Computed values

Calculations on BaCdIrZn6 (space group P3m1, no. 156) with PET-OMat-S (machine-learned potential) (remark: without LO-TO splitting) yield a highest zone-center phonon frequency of 176 cm⁻¹.
Experimentally, unstrained SnS2 (P-3m1) has a highest zone-centre phonon of 339 cm⁻¹ (single crystal, room-temperature far-infrared reflectivity). Calculations on 2H-stannic sulfide (sheared by +2.25% between the [0001] and [11-20] axes) with PET-OMAD-S+D3(BJ) (machine-learned potential) (remark: doubtful: it relaxed to a cell whose proportions differ from the given one's by over 8%; without LO-TO splitting) yield a highest zone-center phonon frequency of 334 cm⁻¹.
Calculations on Ca2IrAgC (space group P4/mmm, no. 123) with DFT-PBEsol (remark: without LO-TO splitting) yield a highest zone-center phonon frequency of 817 cm⁻¹.
With DFT (LDA), we obtain for AgNCO (space group Cmcm, no. 63) (-2% equibiaxial strain in (100)) (remark: doubtful: it relaxed to a cell whose proportions differ from the given one's by over 8%; without LO-TO splitting) a highest zone-center phonon frequency of 2178 cm⁻¹.
With r2SCAN+rVV10, we obtain for Rb2PuCl5 (space group Pnma, no. 62) (remark: without LO-TO splitting) a highest zone-center phonon frequency of 248 cm⁻¹.
Calculations on CuMn5O12 (space group C2/m, no. 12) with r2SCAN+U+rVV10 (remark: has imaginary modes; without LO-TO splitting) yield a highest zone-center phonon frequency of 639 cm⁻¹.
With DFT (r2SCAN), we obtain for SrCu2SiSe4 (space group I222, no. 23) (remark: has imaginary modes; without LO-TO splitting) a highest zone-center phonon frequency of 409 cm⁻¹.
With DFT-PBEsol, we obtain for CdHgS2 (space group P-4m2) (at 8 GPa) (remark: without LO-TO splitting) a highest zone-center phonon frequency of 325 cm⁻¹.
With DFT (r2SCAN), we obtain for Ag2CaSiSSe3 (space group Cm, no. 8) (remark: without LO-TO splitting) a highest zone-center phonon frequency of 488 cm⁻¹.
With HSEsol, we obtain for SrIrZn (space group P-6m2, no. 187) (remark: without LO-TO splitting) a highest zone-center phonon frequency of 236 cm⁻¹.
With AM05, we obtain for VWO2 (space group R-3m) (remark: without LO-TO splitting) a highest zone-center phonon frequency of 612 cm⁻¹.
With PET-OMat-S (machine-learned potential), we obtain for Sc2Sn (space group P6_3/mmc, no. 194) (remark: without LO-TO splitting) a highest zone-center phonon frequency of 226 cm⁻¹.